[r2SCAN] DyPt8P2 [C2/m]: worst-axis ρ_0λ = 23.4 ×10⁻¹⁶ Ω m²
[GFN1-xTB (tight binding)] W2Mo2SSe7 [P3m1], +1.5% biaxial strain in the (0001) plane (remark: doubtful: it relaxed to a cell whose proportions differ from the given one's by over 8%): hole effective mass m_h* harmonically averaged over directions = 0.804 m_e, strain energy = 4.685 meV/atom, avg. in-plane stress (+ = tension) = 2.572 GPa
[r2SCAN] ZrPt2Ge [Cmcm]: mean Pt Bader volume = 20.4 Å³, mean Zr Bader volume = 13.3 Å³, mean Ge Bader volume = 13.3 Å³
[r2SCAN+rVV10] Pt7Rh2 [P-31m]: average volume per atom = 14.9 A^3/atom
[SevenNet-l3i5 (machine-learned potential)] Ga4Ba3Ge2 [C2/m]: average volume per atom = 29.0 A^3/atom
[optB88-vdW] YNaSSe [R3m], +3% shear deformation between [0001] and [1-100]: theoretical E_g = 1.97 eV
[r2SCAN+rVV10] C10H12MnN6O2Se2 [P21/c]: EFG V_zz (Mn) = -2.51 ×10²¹ V/m², manganese electric field gradient (EFG) asymmetry parameter = 0.49, absolute value of eQV_zz/h at the manganese nucleus = 20.0 MHz, highest-frequency Mn NQR line = 5.77 MHz, EFG V_zz (O) = -13.6 ×10²¹ V/m², oxygen electric field gradient (EFG) asymmetry parameter = 0.69
[r2SCAN] BiLa3O6 [R-3]: B_0 = 120 GPa
[r2SCAN] NiCuS4 [P21/c]: ρ = 4.44 g/cm^3, ΔE vs. competing phases = 7 meV/atom, atomisation energy per atom = 3.68 eV per atom, DOS at the Fermi level = 0.30 per eV per atom
[r2SCAN] ZnSnF6 [R-3]: cell parameter along the c axis = 13.94 angstrom, ρ = 4.659 g/cm^3, ⟨d_NN⟩ = 1.980 angstrom [measured: a = 5.216, c = 13.801 Å (diffraction)]
[HSE06] amorphous Zr2Al2O7, Rh on Al's site, mean over sites (remark: this method failed its lab check; a learned potential made the glass): (+1/0) charge transition level above the VBM = 1.53 eV, donor ionization energy (+1/0) = 3.74 eV, acceptor ionization energy (0/−1) = 2.74 eV, (0/−1) charge transition level below the CBM = 2.53 eV, (−1/−2) charge transition level above the VBM = 3.68 eV, (−1/−2) charge transition level below the CBM = 1.60 eV
[r2SCAN] Al2FeB2 [P4/mbm]: centroid of the Fe-projected phonon DOS = 242 cm-1, centroid of the Al-projected phonon DOS = 318 cm-1, centroid of the B-projected phonon DOS = 585 cm-1
[PBEsol] w-aluminum nitride, +1.12% shear deformation between [11-20] and [1-100]: electron effective mass m* = 0.29 m_e
[r2SCAN] Al3Ga5Sb4As4 [Amm2], under uniaxial strain of +3% in the [100] direction, other dimensions fixed: lowest zone-centre optic mode frequency (negative when imaginary) = 53.85 cm-1
[r2SCAN] Sn2Al3AuSc3 [P-62m]: avg. Im ε_inter for λ from 800 to 2500 nm = 25
[r2SCAN] PrPt4In [F-43m]: absorptive part of the interband relative permittivity at 0.5 eV = 52, absorptive part of the interband relative permittivity at 0.75 eV = 59, absorptive part of the interband relative permittivity at 1 eV = 26, absorptive part of the interband relative permittivity at 1.25 eV = 36, absorptive part of the interband relative permittivity at 1.5 eV = 23, absorptive part of the interband relative permittivity at 2 eV = 29
[r2SCAN] silver nickelate(1 0 2) [Pmmn]: surface energy σ = 1.02 J/m²
[r2SCAN] FeAg2GeS4 [I-42m]: Ag 4d PDOS per atom integrated over occupied states = 9.8, VBM-referenced center of mass of the occupied Ag 4d partial DOS = -3.60 eV, Fe 3d PDOS per atom integrated over occupied states = 6.4, VBM-referenced center of mass of the occupied Fe 3d partial DOS = -2.98 eV, Ge 4s PDOS per atom integrated over occupied states = 1.2, VBM-referenced center of mass of the occupied Ge 4s partial DOS = -10.74 eV
[r2SCAN+U] NiTe6O13 [R-3], at 600 K: percentage ratio of third-order to harmonic forces under classical thermal sampling = 21, % of heat-carrying phonon scattering from 4ph processes = 15, percentage of κ_lat carried by phonon coherences = 54
[r2SCAN] FeGeSi30 [P1]: magnetization M = 0.00 μB per atom
[r2SCAN with spin–orbit coupling] ZnRuCoMn [F-43m]: orbital magnetic moment of cobalt with spins along [1 −1 1] = 0.060 Bohr magnetons, orbital magnetic moment of cobalt with spins along [110] = 0.076 Bohr magnetons
[r2SCAN+rVV10] BAs(111)B (F-43m) on BaZnO2(10-10) (P3121): shortest interatomic distance across the interface = 1.23 angstrom, interfacial dipole energy = 3.35 eV
[r2SCAN+U] BaMn(SO4)2 [R-3]: μ_0M = 0.37 T
[r2SCAN] IrYLaO5 [C2/m]: ρ = 7.22 g/cm^3, atomisation energy per atom = 6.36 eV per atom